First-principles data

- TiFeRhAl (F-43m), at 600 K: r2SCAN median free path of the heat carriers 21 nm, median v_g of heat-carrying phonons 3.4 km/s, median relaxation time of heat-carrying phonons 7.6 ps
- Rb4KZn3F12 (Im-3m): r2SCAN saturation magnetisation μ_0M_s 0.038 T, Fermi-level spin polarization -100 %
- YUCl6 (R-3): r2SCAN+U shifted to the HSE06 gap n_∞ 1.80, high-frequency relative permittivity 3.25, RI at 589 nm 1.86, birefringence Δn at long wavelengths 0.009, Δn(589 nm) 0.014, reciprocal dispersive power 16
- C15 ScCo2: BLYP ΔE_f -0.40 eV per atom [measured: formation enthalpy = -97.5 kJ/mol (by direct synthesis calorimetry)]
- V5Mo (P-3m1, no. 164), (0001) biaxial strain, ε = +2.4%: optB88-vdW cell volume per atom 13.9 Å³/atom
- MnPt5Bi (P4/mmm): r2SCAN ε′(633 nm) -8.5, imaginary part of the dielectric constant at a wavelength of 633 nm 30
- NbSn4S8Se2 (C2/m, no. 12): r2SCAN+D3(BJ) ΔE_f -0.64 eV per atom
- Ba2RhZn (P21/m, no. 11): r2SCAN average interband ε₂ between 800 and 2500 nm 21
- Co2VGe (Fm-3m, no. 225): r2SCAN with spin–orbit coupling μ_orb of Co (spins ∥ a) 0.026 μ_B, μ_orb of V (spins ∥ a) 0.002 μ_B
- BaNi2P2 (I4/mmm, no. 139): r2SCAN volume-specific absorption cross-section σ_abs/V of a small sphere in H₂O (400–700 nm) 25 μm²/μm³, volume-specific absorption cross-section σ_abs/V of a small sphere in H₂O (700–1350 nm) 13 μm²/μm³
- BaGa2Sn4 (Cmmm, no. 65): r2SCAN ε′(633 nm) -13, imaginary part of the dielectric constant at a wavelength of 633 nm 19
- Hf2Ir5GaB2 (P4/mbm, no. 127): r2SCAN absolute value of the nuclear quadrupole coupling constant of gallium 5.16 MHz, highest ν_NQR(Ga) 2.58 MHz, V_zz at the B nucleus -0.39 ×10²¹ V/m², asymmetry parameter η of the B EFG tensor 0.20, absolute value of the nuclear quadrupole coupling constant of boron 0.386 MHz, highest ν_NQR(B) 0.194 MHz
- Zr7S12 (P-1, no. 2): r2SCAN cell volume per atom 22.1 Å³/atom
- Rb3SmTm2Te6 (C2/m, no. 12): r2SCAN+rVV10 shifted to the HSE06 gap (remark: 4f levels left out) calculated energy difference ΔE (absorption onset minus band gap) 0.94 eV, lowest photon energy with direct absorption coefficient α_dir ≥ 10 μm⁻¹ 2.97 eV, absorption coefficient at 589 nm from direct transitions 0.00 per μm, photovoltaic efficiency limit of a 0.5 μm film from direct optical transitions 3.9 %
- MgCo2MnO6 (R3, no. 146): r2SCAN+U rigidity modulus 131 GPa, modulus of elasticity in tension 325 GPa
- Sc5Mg2RhPt2 (P4/mbm, no. 127): r2SCAN imaginary part of the dielectric constant due to interband transitions at 3 eV 10, imaginary part of the dielectric constant due to interband transitions at 5 eV 9.5